Computed values

Q: What does r2SCAN+rVV10 shifted to the HSE06 gap give for LiCa₂ScTe₄ (space group P2/m, No. 10)?
A: The n_∞ is 2.74, the electronic dielectric constant is 7.49, the n at 589 nm is 3.17, the long-wavelength birefringence is 0.126, the birefringence at 589 nm is 0.354 and the direct-transition absorption onset at α = 1 × 10⁴ cm⁻¹ is 1.82 eV.

Task: estimate the r2SCAN+rVV10 shifted to the HSE06 gap result for LiHgSCl (space group R3m).
Answer: n_∞ 2.29, electronic dielectric constant 5.23, n at 589 nm 2.37, long-wavelength birefringence 0.543, birefringence at 589 nm 0.603 and direct-transition absorption onset at α = 1 × 10⁴ cm⁻¹ 1.46 eV

Q: What does r2SCAN+U shifted to the HSE06 gap give for Ca₅Co₂Sc₂O₁₂ (space group C2, No. 5)?
A: The n_∞ is 2.11, the electronic dielectric constant is 4.47, the n at 589 nm is 2.22, the long-wavelength birefringence is 0.171, the birefringence at 589 nm is 0.201 and the Abbe number V_d is 13.

Q: What does r2SCAN+rVV10 shifted to the HSE06 gap give for LiBaScTe3 (space group Cmcm)?
A: The n_∞ is 2.80, the electronic dielectric constant is 7.81, the n at 589 nm is 3.32, the long-wavelength birefringence is 0.135, the birefringence at 589 nm is 0.287 and the direct-transition absorption onset at α = 1 × 10⁴ cm⁻¹ is 1.82 eV.

Q: What does r2SCAN+U shifted to the HSE06 gap give for Sr₂Mn(PO₄)(P₂O₇) (space group P2₁/c, No. 14)?
A: The n_∞ is 1.71, the electronic dielectric constant is 2.92, the n at 589 nm is 1.74, the long-wavelength birefringence is 0.090, the birefringence at 589 nm is 0.114 and the Abbe number V_d is 30.

Q: What does r2SCAN+rVV10 shifted to the HSE06 gap give for Ba₅As₂O₂ (space group Fmmm, No. 69)?
A: The n_∞ is 2.58, the electronic dielectric constant is 6.67, the n at 589 nm is 2.88, the long-wavelength birefringence is 0.030, the birefringence at 589 nm is 0.352 and the direct-transition absorption onset at α = 1 × 10⁴ cm⁻¹ is 1.46 eV.

Task: estimate the r2SCAN shifted to the HSE06 gap result for TlPbVO5 (space group C2/c).
Answer: n_∞ 2.22, electronic dielectric constant 4.91, n at 589 nm 2.30, long-wavelength birefringence 0.144, birefringence at 589 nm 0.180 and Abbe number V_d 18

Task: estimate the r2SCAN+rVV10 shifted to the HSE06 gap result for Cs₂AmO₂Cl₄ (space group C2/m, No. 12).
Answer: n_∞ 1.78, electronic dielectric constant 3.17, n at 589 nm 1.84, long-wavelength birefringence 0.057, birefringence at 589 nm 0.094 and direct-transition absorption onset at α = 1 × 10⁴ cm⁻¹ 2.73 eV

Task: estimate the r2SCAN+rVV10 shifted to the HSE06 gap result for Y₄OsBr₄ (space group C2/c, No. 15).
Answer: n_∞ 2.89, electronic dielectric constant 8.34, n at 589 nm 3.62, long-wavelength birefringence 0.117, birefringence at 589 nm 1.096 and direct-transition absorption onset at α = 1 × 10⁴ cm⁻¹ 1.50 eV

Q: What does r2SCAN shifted to the HSE06 gap give for Tb(SeO3)F (space group P21/m)?
A: The n_∞ is 1.70, the electronic dielectric constant is 2.88, the n at 589 nm is 1.72, the long-wavelength birefringence is 0.180, the birefringence at 589 nm is 0.194 and the Abbe number V_d is 44.

Q: What does r2SCAN+rVV10 shifted to the HSE06 gap give for C13H15N3O2 (space group P-1)?
A: The n_∞ is 1.79, the electronic dielectric constant is 3.21, the n at 589 nm is 1.86, the long-wavelength birefringence is 0.461, the birefringence at 589 nm is 0.562 and the Abbe number V_d is 15.

Q: What does r2SCAN+rVV10 shifted to the HSE06 gap give for Pm₂GeCl₂ (space group R3̄m, No. 166)?
A: The n_∞ is 3.63, the electronic dielectric constant is 13.2, the n at 589 nm is 1.96, the long-wavelength birefringence is 1.299, the birefringence at 589 nm is 1.611 and the direct-transition absorption onset at α = 1 × 10⁴ cm⁻¹ is 0.83 eV.

Task: estimate the r2SCAN shifted to the HSE06 gap result for Li₃DyBi₂S₆ (space group C2/m, No. 12).
Answer: n_∞ 2.79, electronic dielectric constant 7.78, n at 589 nm 3.05, long-wavelength birefringence 0.143, birefringence at 589 nm 0.196 and Abbe number V_d 8.6

Task: estimate the r2SCAN shifted to the HSE06 gap result for NdP₃O₉ (neodymium metaphosphate) (space group C222₁, No. 20).
Answer: n_∞ 1.61, electronic dielectric constant 2.61, n at 589 nm 1.63, long-wavelength birefringence 0.030, birefringence at 589 nm 0.032 and Abbe number V_d 75

Task: estimate the r2SCAN shifted to the HSE06 gap result for TlCuNpS₃ (space group Cmcm, No. 63).
Answer: n_∞ 2.69, electronic dielectric constant 7.26, n at 589 nm 3.25, long-wavelength birefringence 0.298, birefringence at 589 nm 0.756 and direct-transition absorption onset at α = 1 × 10⁴ cm⁻¹ 2.03 eV

Q: What does r2SCAN shifted to the HSE06 gap give for Ag₅Zn₂F₁₂ (space group C2/m, No. 12)?
A: The n_∞ is 2.22, the electronic dielectric constant is 4.94, the n at 589 nm is 1.66, the long-wavelength birefringence is 0.646, the birefringence at 589 nm is 0.481 and the direct-transition absorption onset at α = 1 × 10⁴ cm⁻¹ is 1.51 eV.

Q: What does r2SCAN shifted to the HSE06 gap give for SrCoZr₂N₄ (space group Cmcm, No. 63)?
A: The n_∞ is 3.50, the electronic dielectric constant is 12.3, the n at 589 nm is 2.88, the long-wavelength birefringence is 0.569, the birefringence at 589 nm is 1.047 and the direct-transition absorption onset at α = 1 × 10⁴ cm⁻¹ is 1.33 eV.

Task: estimate the r2SCAN+rVV10 shifted to the HSE06 gap result for C₅H₆O₄S₃ (space group C2/c, No. 15).
Answer: n_∞ 1.89, electronic dielectric constant 3.58, n at 589 nm 1.97, long-wavelength birefringence 0.296, birefringence at 589 nm 0.378 and Abbe number V_d 14

Task: estimate the r2SCAN+U+rVV10 shifted to the HSE06 gap result for Ti3TeI4Br3 (space group P3m1).
Answer: n_∞ 2.39, electronic dielectric constant 5.71, n at 589 nm 2.74, long-wavelength birefringence 0.140, birefringence at 589 nm 0.285 and direct-transition absorption onset at α = 1 × 10⁴ cm⁻¹ 2.21 eV

Task: estimate the r2SCAN shifted to the HSE06 gap result for SrGa₂S₄ (strontium gallium sulfide) (space group Fddd, No. 70).
Answer: n_∞ 2.20, electronic dielectric constant 4.84, n at 589 nm 2.28, long-wavelength birefringence 0.130, birefringence at 589 nm 0.148 and Abbe number V_d 22

Q: What does r2SCAN+rVV10 shifted to the HSE06 gap give for Rb2CdGeCl6 (space group Fm-3m)?
A: The n_∞ is 1.93, the electronic dielectric constant is 3.73, the n at 589 nm is 2.02, the Abbe number V_d is 12, the direct-transition absorption onset at α = 1 × 10⁴ cm⁻¹ is 3.52 eV and the calculated offset of the absorption onset above the band gap is 0.91 eV.

Q: What does r2SCAN+rVV10 shifted to the HSE06 gap give for Ra₂OCl₂ (space group Ibam, No. 72)?
A: The n_∞ is 1.77, the electronic dielectric constant is 3.12, the n at 589 nm is 1.79, the long-wavelength birefringence is 0.017, the birefringence at 589 nm is 0.018 and the Abbe number V_d is 40.

Task: estimate the r2SCAN shifted to the HSE06 gap result for LiCuTe (space group P4/nmm, No. 129).
Answer: n_∞ 2.91, electronic dielectric constant 8.45, n at 589 nm 3.29, long-wavelength birefringence 0.012, birefringence at 589 nm 0.044 and direct-transition absorption onset at α = 1 × 10⁴ cm⁻¹ 2.36 eV

Task: estimate the r2SCAN shifted to the HSE06 gap result for CsGaF₄ (space group P4/mmm, No. 123).
Answer: n_∞ 1.49, electronic dielectric constant 2.23, n at 589 nm 1.50, long-wavelength birefringence 0.001, birefringence at 589 nm 0.001 and Abbe number V_d 93

Task: estimate the r2SCAN+rVV10 shifted to the HSE06 gap result for C₁₇H₁₆O₂S (space group P1̄, No. 2).
Answer: n_∞ 1.82, electronic dielectric constant 3.32, n at 589 nm 1.88, long-wavelength birefringence 0.301, birefringence at 589 nm 0.368 and Abbe number V_d 17

Q: What does r2SCAN shifted to the HSE06 gap give for Ba₂VH₆ (space group Fm3̄m, No. 225)?
A: The n_∞ is 1.99, the electronic dielectric constant is 3.96, the n at 589 nm is 2.06, the Abbe number V_d is 16, the direct-transition absorption onset at α = 1 × 10⁴ cm⁻¹ is 3.24 eV and the calculated offset of the absorption onset above the band gap is 0.31 eV.

Q: What does r2SCAN+rVV10 shifted to the HSE06 gap give for KSmSiSe₄ (space group P2₁, No. 4)?
A: The n_∞ is 2.33, the electronic dielectric constant is 5.42, the n at 589 nm is 2.45, the long-wavelength birefringence is 0.104, the birefringence at 589 nm is 0.135 and the Abbe number V_d is 14.

Q: What does r2SCAN+rVV10 shifted to the HSE06 gap give for RbAg₂TeBr₈ (space group P1̄, No. 2)?
A: The n_∞ is 3.58, the electronic dielectric constant is 12.8, the n at 589 nm is 2.36, the long-wavelength birefringence is 2.646, the birefringence at 589 nm is 0.846 and the direct-transition absorption onset at α = 1 × 10⁴ cm⁻¹ is 0.52 eV.

Task: estimate the r2SCAN+rVV10 shifted to the HSE06 gap result for CdTe (cadmium(II) telluride) (space group P4₂/mnm, No. 136).
Answer: n_∞ 2.60, electronic dielectric constant 6.78, n at 589 nm 2.92, long-wavelength birefringence 0.026, birefringence at 589 nm 0.038 and direct-transition absorption onset at α = 1 × 10⁴ cm⁻¹ 1.73 eV
In experiments on CdTe (F-43m), the refractive index is 2.75 (at 1400 nm) and the electronic permittivity is 7.1.

Q: What does r2SCAN shifted to the HSE06 gap give for Li₈ReO₆ (space group R3̄, No. 148)?
A: The n_∞ is 1.83, the electronic dielectric constant is 3.36, the n at 589 nm is 1.87, the long-wavelength birefringence is 0.032, the birefringence at 589 nm is 0.038 and the Abbe number V_d is 30.

Task: estimate the r2SCAN shifted to the HSE06 gap result for Nd₆PuO₁₂ (space group R3̄, No. 148).
Answer: n_∞ 2.03, electronic dielectric constant 4.11, n at 589 nm 2.08, long-wavelength birefringence 0.049, birefringence at 589 nm 0.056 and direct-transition absorption onset at α = 1 × 10⁴ cm⁻¹ 3.34 eV

Task: estimate the r2SCAN shifted to the HSE06 gap+SOC result for W3MoTe4Se4 (space group P3m1).
Answer: n_∞ 3.77, electronic dielectric constant 14.2, n at 589 nm 4.26, long-wavelength birefringence 0.789, birefringence at 589 nm 0.913 and direct-transition absorption onset at α = 1 × 10⁴ cm⁻¹ 1.28 eV